Computed values

Pd2Ti in I4/mmm, uniaxial strain ∥ [100]: +2% / PET-OMAD-S (machine-learned potential) (remark: without LO-TO splitting) / maximum zone-center phonon frequency (no LO-TO splitting): 210 cm-1
MoZrO5 in C2/c, electrons in the conduction band / HSE06 + SOC / (PF/τ)_max (300 K): 6.8 ×10¹⁰ W/(m K² s) / (PF/τ)_max (600 K): 18 ×10¹⁰ W/(m K² s) / (PF/τ)_max (900 K): 24 ×10¹⁰ W/(m K² s)
Tutton salt Tl2Zn(SeO4)2·6H2O / r2SCAN / electric field gradient (EFG) Vzz at selenium nuclei: -1.66 ×10²¹ V/m² / ηQ(Se): 0.57
ZrU2S5 in Pnma / r2SCAN / square root of the a-axis mean-square displacement of U at 298 K: 0.088 angstrom / RMS atomic displacement (U, b axis, 298 K): 0.077 angstrom / rms displacement of U along c at 298 K: 0.080 angstrom / square root of the a-axis mean-square displacement of Zr at 298 K: 0.080 angstrom / RMS atomic displacement (Zr, b axis, 298 K): 0.076 angstrom / rms displacement of Zr along c at 298 K: 0.075 angstrom
amorphous Al0.7La0.3O0.91N0.39/GaN / r2SCAN with hybrid band edges (remark: a learned potential made the glass) / valence band offset (barrier for holes): -0.162 eV
FrTl5F6 in C2/m / r2SCAN + SOC / energy separation of the spin-split valence bands: 0.00 meV / valence-band linear Rashba/Dresselhaus spin-splitting coefficient: 0.00 eV Å / conduction-band spin splitting: 0.00 meV / coefficient α of the linear-in-k spin splitting in the conduction band: 0.00 eV Å
Zn5Cr2N7 in Cc / r2SCAN / volume: 11 Å^3/atom
Rb3ZnH5 in I4/mcm / r2SCAN + SOC / energy separation of the spin-split valence bands: 0.00 meV / valence-band linear Rashba/Dresselhaus spin-splitting coefficient: 0.00 eV Å / conduction-band spin splitting: 0.00 meV / coefficient α of the linear-in-k spin splitting in the conduction band: 0.00 eV Å
AlIn4N4Sb in R3m / LAK (remark: doubtful: it includes the strain energy of another functional's geometry) / ΔEf: -0.1 eV/atom
GaAs1−xSbx (x = 0.375)/AlAs1−xSbx (x = 0.1875) interface, (001) orientation, at the in-plane lattice constant of AlAs0.8125Sb0.1875 / HSE06 + SOC / ΔEv (first layer relative to the second layer): 0.728 eV / calculated band gap of the first layer: 0.806 eV / calculated band gap of the second layer: 1.65 eV
Al7Pd5 in I4mm / SG4 / ΔEf: -0.6 eV/atom
ScMnZn4 in F-43m / r2SCAN / real part of the dielectric function at 633 nm: -8.5 / ε2 at 633 nm: 19
Sr4Al6WO16 in I-43m / r2SCAN / volume: 16 Å^3/atom; vs measured: volume 15.48 Å³/atom (diffraction)
TiInCuSe3 in Cmcm / r2SCAN / number of electrons in occupied 3d states per Cu atom: 9.6 / occupied Cu 3d band center relative to the Fermi level: -3.03 eV / number of electrons in occupied 5s states per In atom: 1.8 / occupied In 5s band center relative to the Fermi level: -3.74 eV / number of electrons in occupied 5p states per In atom: 1.1 / number of electrons in occupied 3d states per Ti atom: 2.7
VMoSi in Pnma / PBEsol / ΔEf: -0.5 eV/atom
KNa2Pb3Mg3In3Se12 in Imma / HSE06 / calculated bandgap: 0.3 eV